Simulation summary

Experimentally, NaNO3 (R-3c) has a heat capacity of 92.9 J/(mol K) (298.15 K, evaluated compilation) and a standard entropy of 116 J/(mol K) (298.15 K, evaluated compilation).
Q: What does PET-OMAD-S (machine-learned potential) give for soda niter (sodium nitrate) (NaNO3)?
A: The lowest zone-centre optic mode frequency (negative when imaginary) is 72.39 cm⁻¹, the average linear thermal expansion coefficient at 300 K is 50.54 ppm/°C, the thermodynamic Grüneisen parameter γ$_{th}$ at 300 K is 1.851, the molar heat capacity at constant pressure and 300 K is 89.90 J/(mol K) and the entropy (298.15 K) is 110.20 J/(mol K).

Q: What does a learned potential, harmonic, on a structure that the potential relaxed and DFT didn't give for orthorhombic CsCuZn$_{2}$Se$_{3}$ in Ama2 (element: Cs)?
A: The upper edge divided by lower edge of the lowest-frequency gap in the phonon spectrum computed with a machine-learning force field (1 without a gap) is 1, the vibrational zero-point energy calculated with a machine learning force field is 23.9 meV/atom, the harmonic lattice entropy at 298 K from ML force field phonons is 289.8 J/(mol K), the MLIP-predicted mean cesium phonon frequency is 52 cm⁻¹ and the single-axis rms vibrational amplitude of cesium at 298 K with a machine learning interatomic potential is 0.154 Å.

Task: estimate the r2SCAN, quasi-harmonic to first order, at constant pressure, with the electrons' part, if any result for tetragonal Rb$_{4}$Au$_{2}$O in I4/mmm.
Answer: constant-pressure heat capacity C$_{p}$ at 300 K computed with the r2SCAN functional 177.1 J/(mol K)

Q: What does PET-OMAD-S (machine-learned potential) give for rhombohedral Sr$_{2}$PI in R$\bar{3}$m?
A: The entropy (298.15 K) is 170.36 J/(mol K).

In experiments on HfC (Fm-3m), the linear thermal expansion coefficient is 6.6 10⁻⁶/K (fcc), the heat capacity is 37.4 J/(mol K) (B1) and the standard entropy is 40.1 J/(mol K) (298 K).
Q: What does GGA-PBEsol give for rock-salt HfC in Fm-3m?
A: The average linear thermal expansion coefficient at 300 K is 5.320 ppm/°C, the thermodynamic Grüneisen parameter γ$_{th}$ at 300 K is 1.596, the molar heat capacity at constant pressure and 300 K is 37.88 J/(mol K) and the entropy (298.15 K) is 38.78 J/(mol K).

Experimentally, BaO (Fm-3m) at ambient pressure has a heat capacity of 47.45 J/(mol K) (298 K) and a standard entropy of 70.43 J/(mol K). Experimentally, BaO (cubic, Fm-3m) at ambient pressure has a linear thermal expansion coefficient of 17.8 10⁻⁶/K. Experimentally, BaO (rock salt, Fm-3m) at ambient pressure has a Grüneisen parameter of 1.598 (296 K).
Q: What does PET-OMAD-S (machine-learned potential) give for rock salt barium oxide (BaO) (at 6 GPa)?
A: The average linear thermal expansion coefficient at 300 K is 8.581 ppm/°C, the thermodynamic Grüneisen parameter γ$_{th}$ at 300 K is 1.275, the molar heat capacity at constant pressure and 300 K is 47.00 J/(mol K) and the entropy (298.15 K) is 69.42 J/(mol K).

Q: What does GGA-PBEsol give for tetragonal CuIr in P4/mmm?
A: The lowest zone-centre optic mode frequency (negative when imaginary) is 167.5 cm⁻¹, the average linear thermal expansion coefficient at 300 K is 10.57 ppm/°C, the thermodynamic Grüneisen parameter γ$_{th}$ at 300 K is 2.524, the molar heat capacity at constant pressure and 300 K is 50.68 J/(mol K) and the entropy (298.15 K) is 73.74 J/(mol K).

Q: What does PBEsol, harmonic, at constant volume give for tetragonal C2 Co2 Sm1 in I4/mmm?
A: The isochoric heat capacity at T = 298 K from harmonic lattice dynamics (DFT-PBEsol) is 97.5 J/(mol K).

Task: estimate the PBEsol, harmonic, at constant volume result for cubic Ba$_{2}$AlSbO$_{6}$ in Fm$\bar{3}$m.
Answer: isochoric heat capacity at T = 298 K from harmonic lattice dynamics (DFT-PBEsol) 201 J/(mol K)

Q: What does PBEsol, harmonic, at constant volume give for tetragonal PdAuAl$_{4}$ in I4$_{1}$/amd?
A: The isochoric heat capacity at T = 298 K from harmonic lattice dynamics (DFT-PBEsol) is 136.8 J/(mol K).

Q: What does GGA-PBEsol give for CaNi2Si2 in I4/mmm?
A: The lowest zone-centre optic mode frequency (negative when imaginary) is 141.4 cm⁻¹, the average linear thermal expansion coefficient at 300 K is 11.77 ppm/°C, the thermodynamic Grüneisen parameter γ$_{th}$ at 300 K is 1.616, the molar heat capacity at constant pressure and 300 K is 114.95 J/(mol K) and the entropy (298.15 K) is 131.05 J/(mol K).

Task: estimate the GGA-PBEsol result for rhombohedral SrHgO$_{2}$ in R$\bar{3}$m.
Answer: lowest zone-centre optic mode frequency (negative when imaginary) 91.72 cm⁻¹, average linear thermal expansion coefficient at 300 K 7.966 ppm/°C, basal-plane linear expansion coefficient α$_{⊥}$ at 300 K 10.46 ppm/°C, linear expansion coefficient α$_{∥c}$ at 300 K 2.972 ppm/°C, thermodynamic Grüneisen parameter γ$_{th}$ at 300 K 0.750 and molar heat capacity at constant pressure and 300 K 86.12 J/(mol K)

Q: What does r2SCAN, harmonic, at constant volume give for trigonal SrMg$_{2}$N$_{2}$ in P$\bar{3}$m1?
A: The C$_{v}$ (r2SCAN, harmonic, T = 298 K) is 100.5 J/(mol K).

As measured, MgSiO3 (R-3) has a standard entropy of 53.7 J/(mol K) (298.15 K, thermal relaxation calorimetry).
Task: estimate the PET-OMAD-S (machine-learned potential) result for akimotoite (MgSiO3) in R-3.
Answer: entropy (298.15 K) 55.30 J/(mol K)

Task: estimate the PBEsol, harmonic result for hexagonal Zr$_{3}$Nb$_{2}$Si$_{3}$C in P6$_{3}$/mcm.
Answer: top-to-bottom frequency ratio of the lowest-lying gap in the PBEsol phonon spectrum (1 when there is no gap) 1.21, phonon zero-point energy (ZPE) with the PBEsol functional 50.6 meV/atom and PBEsol vibrational entropy S$_{vib}$ at 298 K 203.4 J/(mol K)

Task: estimate the PBEsol, quasi-harmonic to first order, at constant pressure result for rhombohedral YTh$_{2}$S in R3m.
Answer: molar heat capacity C$_{p}$ at 300 K using the PBEsol functional 98.8 J/(mol K)